Calculated properties

When a dilute Sr solute in C15 TaCo2 (space group Fd-3m) is calculated with r2SCAN meta-GGA (remark: it replaces Ta; with a chemical potential of -0.41 eV for the replaced atom), the heat of solution from its element is 3.33 eV. When AlCuNiTa (space group F-43m, #216) is calculated with MACE-MPA-0 (machine-learned potential), the bulk modulus is 199 GPa. We ran r2SCAN+rVV10 on Ca2Ba2As2O (space group I4/mmm, #139) and found that its computed band gap is 0.80 eV. When Sc vacancy in Ca2ScSbO6 (space group P21/c) is calculated with r2SCAN with HSE06 band edges (remark: further charges may be stable), the emission width at 300 K (electron capture at charge -2) is 0.72 eV. We ran r2SCAN meta-GGA on Ba(BF4)(PF6) (space group P-62m) and found that its formation energy is -3.30 eV/atom. We ran r2SCAN meta-GGA on Cr8MnZn3Se16 (space group R3m, #160) and found that its electron density of states mass is 0.70 m_e, its effective density of conduction states at 300 K is 1.5e+19 per cm³, its distance to the next conduction band of its spin is 0.01 eV, its distance to the conduction bottom of the other spin is 0.03 eV, its hole mass is 2.6 m_e and its hole density of states mass is 3.1 m_e. We ran r2SCAN meta-GGA on BiCaO3 (space group R3, #146) (remark: signs depend on the cell's orientation) and found that its piezoelectric stress coefficient (e11) is -0.32 C/m², its piezoelectric stress coefficient (e14) is 0.30 C/m², its piezoelectric stress coefficient (e15) is 0.04 C/m², its piezoelectric stress coefficient (e22) is 0.53 C/m², its piezoelectric stress coefficient (e31) is 0.51 C/m² and its piezoelectric stress coefficient (e33) is 0.61 C/m². When ZnPtSr2 (space group R3m, #160) is calculated with GGA-PBEsol, the lowest optical phonon at the zone centre (negative if imaginary) is 76.46 cm⁻¹. When cubic Cu(110)/cubic HfO2(110) is calculated with r2SCAN+rVV10 with HSE06 band edges (remark: this method failed a lab check: a barrier's change between two metals on one substrate), the electron barrier is 1.71 eV and the hole barrier is 3.72 eV. When Hf2Fe2Co5 (space group Fmmm) is calculated with r2SCAN meta-GGA, the field gradient Vzz (Hf) is 10.3 ×10²¹ V/m², the field gradient's asymmetry (Hf) is 0.03, the quadrupole coupling size (Hf) is 839 MHz, the highest NQR line (Hf) is 180 MHz, the field gradient Vzz (Fe) is -4.56 ×10²¹ V/m² and the field gradient's asymmetry (Fe) is 0.93. We ran r2SCAN with spin–orbit coupling on hole carriers in PbAgTb (space group P6_3mc, #186) (remark: The undoped crystal's own electrons and holes change the coefficient by 10 μV/K or more up to 10²⁰ per cm³ at 300 K, up to 10²⁰ at 600 K and up to 10²¹ at 900 K, and the second set's often at heavier doping and lower temperature too. Those values, of which some even have their sign reversed, hang on the overlap, and on giving electrons and holes the same relaxation time. r2SCAN can close a real gap. In the DFT code and without spin-orbit coupling, HSE06 gives these bands no gap) and found that its highest power factor over relaxation time (300 K) is 0.60 ×10¹⁰ W/(m K² s), its highest power factor over relaxation time (600 K) is 2.2 ×10¹⁰ W/(m K² s) and its highest power factor over relaxation time (900 K) is 3.6 ×10¹⁰ W/(m K² s). When ZnAgZr2 (space group P4mm, #99) is calculated with r2SCAN meta-GGA, the absorption of a small sphere in water (400 to 700 nm) is 13 μm²/μm³ and the absorption of a small sphere in water (700 to 1350 nm) is 4.8 μm²/μm³. When InTi3O (space group Imma, #74) is calculated with r2SCAN meta-GGA, the field gradient Vzz (In) is -6.48 ×10²¹ V/m², the field gradient's asymmetry (In) is 0.75, the quadrupole coupling size (In) is 121 MHz, the highest NQR line (In) is 19.2 MHz, the field gradient Vzz (O) is 0.70 ×10²¹ V/m² and the field gradient's asymmetry (O) is 0.58. We ran HSE06 hybrid DFT on B on C's site next to B on C's site in 3C-SiC (space group F-43m) and found that its binding energy (positive if they attract) (Fermi level at the valence band's top) is 0.81 eV, its binding energy (positive if they attract) (Fermi level at mid-gap) is 0.16 eV, its binding energy (positive if they attract) (Fermi level at the conduction band's bottom) is -0.46 eV and its binding energy (positive if they attract) (between neutral defects) is 1.05 eV. We ran r2SCAN+U on NiLiO2 (space group C2/m, #12) and found that its shear modulus is 82.9 GPa, its Young's modulus is 207 GPa, its Poisson ratio is 0.25, its density is 4.84 g/cm³, its hydrostatic bulk modulus is 132 GPa and its universal anisotropy index is 0.61. Measurements on NiLiO2 (R-3m) find a density of 4.8 g/cm³. We ran r2SCAN+rVV10 on SnTl2Sb3O12 (space group P312, #149) and found that its plasma frequency along a is 2.60 eV, its plasma frequency along b is 2.60 eV, its plasma frequency along c is 2.40 eV and its highest plasma frequency of any direction is 2.60 eV. When CmNi2Pt3 (space group P6/mmm, #191) is calculated with r2SCAN meta-GGA, the colour CIELAB (L*) is 82, the colour CIELAB (a*) is 1, the colour CIELAB (b*) is 2 and the colour CIELAB (C*) is 2. We ran HSE06 hybrid DFT on L12 Ir3Ti (under an applied pressure of 5 GPa) and found that its volume is 13.9 Å³/atom. Experimentally, Ir3Ti (Pm-3m) at ambient pressure has a volume of 14.36 Å³/atom (diffraction). We ran GGA-PBEsol on MgScTa (space group P3m1) and found that its lowest optical phonon at the zone centre (negative if imaginary) is 110.5 cm⁻¹, its resistivity from phonons at 300 K (in the basal plane) is 48.64 μΩ cm, its resistivity from phonons at 300 K (along c) is 160.0 μΩ cm and its electrons' mean free path at 300 K is 4.595 nm. We ran r2SCAN meta-GGA on SnZrAu2 (space group P4/mmm, #123) and found that its states at the Fermi level is 0.56 per eV per atom. We ran r2SCAN+U on CrKF4 (space group Cmcm, #63) and found that its electrons per atom (filled shells, K 3p) is 6.0, its band centre from the valence band top (filled shells, K 3p) is -10.74 eV, its electrons per atom (filled shells, Cr 3d) is 3.8, its band centre from the valence band top (filled shells, Cr 3d) is -2.06 eV, its electrons per atom (filled shells, F 2p) is 5.7 and its band centre from the valence band top (filled shells, F 2p) is -3.40 eV. When the FeCuHoSrO5(001) surface (space group P4mm, #99) is calculated with r2SCAN+U (remark: may be polar), the surface energy is 1.36 J/m2. When MgSiO3 post-perovskite (space group Cmcm, #63) is calculated with r2SCAN meta-GGA, the energy above hull is 246 meV/atom, the cohesive energy is 5.80 eV/atom and the density is 4.10 g/cm³. Experiment gives MgSiO3 (enstatite (orthorhombic), Pbca) a density of 3.18 g/cm³ (synthetic). We ran r2SCAN meta-GGA on Nb4InC2Se (space group P-6m2) and found that its permittivity at 633 nm (ε1) is -0.11 and its permittivity at 633 nm (ε2) is 17.